ZnInGaTe4 (I-4, tetragonal) by HSE06 hybrid DFT → calculated direct band gap 1.84 eV
Pd(IO3)2 (Pbca) by HSE06 hybrid DFT → calculated direct band gap 3.02 eV, calculated band gap with SOC 2.82 eV, calculated Eg^dir (with SOC) 2.98 eV
Ag10Tc(PO4)4F (I-4) by HSE06 hybrid DFT → calculated direct band gap 2.50 eV
Li2O2 (P-62m) by HSE06 hybrid DFT → calculated direct band gap 5.15 eV [experiment: Li2O2 (P63/mmc): optical gap 3.0 eV (powder, 295 K, UV/Vis diffuse reflectance)]
RbCd4As3 (R-3m, rhombohedral) by HSE06 hybrid DFT → calculated direct band gap 0.06 eV, calculated band gap with SOC 0.00 eV
PdSCl4 (C2/c, monoclinic) by HSE06 hybrid DFT → calculated direct band gap 1.37 eV, calculated band gap with SOC 1.33 eV
CaZrO3 (R3c, rhombohedral) by HSE06 hybrid DFT → calculated direct band gap 6.18 eV, calculated band gap with SOC 6.03 eV
orthorhombic I (Cmce, orthorhombic) by revTPSS → calculated direct band gap 1.18 eV [experiment: band gap 1.35 eV (electrical and photoconductivity measurements)]
LuAlO3 perovskite by HSE06 hybrid DFT → calculated direct band gap 7.76 eV
Rb2AgCeBr6 (P21/c) by r²SCAN+U → calculated direct band gap 2.09 eV
rocksalt MnS by HSE06 hybrid DFT → calculated direct band gap 3.53 eV
Pb3SI3Br (P21/m) by HSE06 hybrid DFT → calculated direct band gap 2.73 eV, calculated band gap with SOC 2.15 eV, calculated Eg^dir (with SOC) 2.23 eV
Rb4EuBr6 (R-3c, rhombohedral) by HSE06 hybrid DFT → calculated direct band gap 3.07 eV
Li2Pb3Br8 (C2/m, monoclinic) by HSE06 hybrid DFT → calculated direct band gap 3.74 eV, calculated band gap with SOC 3.22 eV, calculated Eg^dir (with SOC) 3.22 eV
NpHI2 (Cm, monoclinic) by r²SCAN+rVV10 → calculated direct band gap 1.64 eV, calculated band gap with SOC 1.44 eV
LiBaH3 (Pm-3m) by HSE06 hybrid DFT → calculated direct band gap 3.65 eV, calculated band gap with SOC 3.26 eV
NaMo6Cl13 (P-1, triclinic) by r²SCAN+U+rVV10 → calculated direct band gap 3.08 eV
Ga2PoSe4 (I4/m, tetragonal) by HSE06 hybrid DFT → calculated direct band gap 2.48 eV, calculated band gap with SOC 2.22 eV, calculated Eg^dir (with SOC) 2.62 eV
K3TbCl6 (P21/c, monoclinic) by HSE06 hybrid DFT (remark: 4f levels left out) → calculated direct band gap 6.94 eV
Rb2CeAg2S4 (C2/m, monoclinic) by r²SCAN+rVV10 → calculated direct band gap 0.60 eV
Tl(HF)2(AsF6) (C2/m, monoclinic) by HSE06 hybrid DFT → calculated direct band gap 6.78 eV, calculated band gap with SOC 6.24 eV, calculated Eg^dir (with SOC) 6.72 eV
Rb4NpF10 (I4/m, tetragonal) by HSE06 hybrid DFT → calculated direct band gap 1.15 eV
Ca2BeSi2O7 (P-421m) by revTPSS → calculated direct band gap 5.40 eV
C14H10N2O (P-1, triclinic) by r²SCAN+rVV10 → calculated direct band gap 2.97 eV
Ag3SbS4 (Pmn21, orthorhombic) by HSE06 hybrid DFT → calculated direct band gap 1.33 eV, theoretical density 4.83 g/cm3, formation energy ΔEcp relative to the most competing phases -9 meV/atom
C18H46Cl2N2O2Si2 (P-1, triclinic) by HSE06 hybrid DFT → calculated direct band gap 6.68 eV, calculated band gap with SOC 6.57 eV
La2O2(O2) (C2/m, monoclinic) by r²SCANh → calculated direct band gap 5.11 eV, calculated band gap with SOC 4.90 eV, theoretical density 6.13 g/cm3, formation energy ΔEcp relative to the most competing phases -64 meV/atom
CsLi6BiO6 (R-3m, rhombohedral) by HSE06 hybrid DFT → calculated direct band gap 3.32 eV, calculated band gap with SOC 3.26 eV, calculated Eg^dir (with SOC) 3.37 eV
PaSn2Br8 (C2/m, monoclinic) by r²SCAN+rVV10 → calculated direct band gap 1.19 eV, calculated band gap with SOC 1.01 eV
LiScSi2O6 clinopyroxene (C2/c, monoclinic) by HSE06 hybrid DFT → calculated direct band gap 7.20 eV, calculated band gap with SOC 7.08 eV
Pb2Te3 (C2/c, monoclinic) by HSE06 hybrid DFT → calculated direct band gap 0.83 eV
K2Pb(SO4)2 (R-3m) by HSE06 hybrid DFT → calculated direct band gap 6.27 eV, calculated band gap with SOC 5.36 eV, calculated Eg^dir (with SOC) 5.61 eV